## Zn₂HgS₂Se [P3m1], Ag-for-Hg substitution (Ag_Hg), 1/4 substitution
r2SCAN+D3(BJ)-ATM results
remark: doubtful: the moment doesn't fit the electron count, so bands are partly filled on this k-mesh
total magnetization of the cell: 0.556 μ_B
highest spin moment of any atom: 0.089 μ_B

## Au₆Ca₂Sr [Immm]
r2SCAN results
CIE L*: 76
CIELAB a*: -3
b* coordinate in CIELAB colour space: 1
C* value in CIELAB color space: 3

## AuRhZr₂ [Amm2]
r2SCAN results
DOS at E_F with SOC: 0.63 per eV per atom

## Al₄CrMo [Pmmm]
r2SCAN results
formation energy: -0.13 eV per atom

## K4BiH [Cmcm]
r2SCAN+rVV10 shifted to the HSE06 gap results
calculated excess of the optical onset over the energy gap: 0.18 eV
E_onset (direct absorption, α = 10/μm): 1.73 eV
α_dir(589 nm): 33 per μm
ideal PCE at 0.5 μm absorber thickness (direct transitions only): 27.6 %

## Bi₃Co in contact with alumina
r2SCAN results
remark: a learned potential made the glass
separated-electrode WF: 4.033 eV
work of adhesion W_ad for rigid separation: 0.190 J/m²

## BiCdCsBr₆ [P3̄1c]
PBEsol results
electron effective mass m*: 0.96 m₀

## AgLa₃SiS₇ [P6₃], Co-for-La substitution (Co_La), growth conditions most conducive to defect formation
r2SCAN with HSE06 band edges results
remark: further charges may be stable
energy of defect formation with the Fermi level at the gap centre: 1.91 eV

## FePd (iron palladium) [Pmma]
r2SCAN results
absorption cross section per unit volume of a small sphere in water from 400 to 700 nm: 15 μm²/μm³
absorption cross section per unit volume of a small sphere in water from 700 to 1350 nm: 5.7 μm²/μm³

## amorphous tantalum-nickel-titanium (71 at.% Ta, 18 at.% Ni and 11 at.% Ti)
r2SCAN results
remark: a learned potential made the glass; this method failed its lab check
total thermal conductivity κ_tot at 600 K: 10.4 W m⁻¹ K⁻¹

## LaPt2B2C [I4/mmm], P substituting for C, 1 in 5
r2SCAN results
energy of substitution: 0.78 eV

## Fe₉Ti₂Er(101̄4) [R3̄m]
r2SCAN results
WF: 3.73 eV

## Rh₃Ni [Pmmm]
r2SCAN results
magnetic moment per atom: 0.41 μ_B/atom

## Pt₂PdCaO₆ [Cmmm]
HSE06 results
calculated smallest direct band-gap energy E_g,dir: 1.85 eV
calculated band gap in the presence of spin-orbit coupling: 1.88 eV
calculated direct band gap with SOC: 1.88 eV

## MgPd4Sn2 [R-3m], 119Sn Mössbauer spectrum
r2SCAN results
δ_IS (Sn, rel. to CaSnO₃ or SnO₂): 1.56 mm/s
nuclear quadrupole splitting of Sn: -0.11 mm/s
principal component of the electric field gradient at the tin site: 1.36 ×10²¹ V/m²
tin electric field gradient (EFG) asymmetry parameter: 0.00

## Ga₈PdMg₂ [P4/mmm]
r2SCAN results
Pd 4d contribution to N(E_F) in states per eV per Pd atom: 0.17
Ga 4s contribution to N(E_F) in states per eV per Ga atom: 0.11
Ga 4p contribution to N(E_F) in states per eV per Ga atom: 0.28

## Cs2PaBr6 [Fm-3m]
r2SCAN+rVV10 results
saturation magnetization: 0.035 T

## C₈H₁₂Br₂O₄ [P2₁/c], F-for-O substitution (F_O), 4e (0.45, 0.14, 0.26), μ_i from equilibrium with the host's decomposition phases
r2SCAN+rVV10 with HSE06 band edges results
formation energy (charge 0, Fermi level at VBM): 1.64 eV
formation energy (charge -1, Fermi level at VBM): 5.32 eV

## Ca2NiAsO6 [P21/m]
r2SCAN+U results
elastic stiffness constant C46: -0.5 GPa

## film of LaPd₃ on AlGaN₂(0001)
r2SCAN with HSE06 band edges results
remark: this method failed its lab check
n-type SBH: 1.28 eV
p-type SBH: 2.90 eV

## Zr₃S₂Se₄ [P3̄m1], biaxially strained by +2% in the (0001) plane
PET-MAD-S 1.6+D3(BJ) (machine-learned potential) results
min. optical phonon freq. at Γ (imag. as negative): 21.19 1/cm

## cubic aluminum phosphide (110)/cubic zirconium oxysulfide (100) interface, fit 2
r2SCAN+rVV10 results
ideal work of separation (W_sep): 1.41 J/m²
shortest nearest-neighbor distance across the interface: 1.87 Å

## Ni3Rh2Pt3 [Immm]
r2SCAN results
abs(m_spin) on Ni (SOC): 1.01 μ_B
abs(m_spin) on Rh (SOC): 0.90 μ_B
abs(m_spin) on Pt (SOC): 0.37 μ_B
net spin magnetic moment including spin–orbit interaction: 5.66 μB per formula unit

## Y₁₀Sb₃Se₇ [C2/m]
r2SCAN+rVV10 results
density of states at the Fermi energy: 0.44 per eV per atom

## Pb2Ti3O8 [C2/m]
r2SCAN+rVV10 results
principal component of the electric field gradient at the lead site: -17.5 ×10²¹ V/m²
lead electric field gradient (EFG) asymmetry parameter: 0.42

## Ag3PbF7 [Cm]
r2SCAN results
electron effective mass m*: 0.53 m₀

## Ni₂CoFe₅ [I4/mmm], biaxially strained by -2% in the (001) plane
MEAM (force field) results
energy difference ΔE with respect to the unstrained lattice: 6.721 meV atom⁻¹
average in-plane normal stress (+ tensile, − compressive): -5.027 GPa

## MgCa₃Se₄ [Cmmm]
HSE06 results
calculated band gap: 3.15 eV

## CrPSeS₃ [C2/m], temp. 300 K
r2SCAN+rVV10 results
median group speed of heat-carrying modes in the direction of poorest heat conduction: 1.5 km s⁻¹
median τ of heat-carrying phonons along the direction of lowest κ: 45 ps

## ZnNi₃YB [P6/mmm]
r2SCAN results
bulk modulus B_0: 154 GPa

## vanadium nitride (100)/ML hafnium diselenide contact
r2SCAN+rVV10 with HSE06 band edges results
remark: this method failed a lab check: a barrier's change between two contacts, against spectra
n-type SBH: 0.219 eV
p-type SBH: 0.917 eV

## PtCa₂O₄ [Cmmm]
a hybrid's calculation of manganese's light (HSE06 ΔSCF on r2SCAN+U's structure, scaled to measurement) results
Mn²⁺ emission energy: 2.025 eV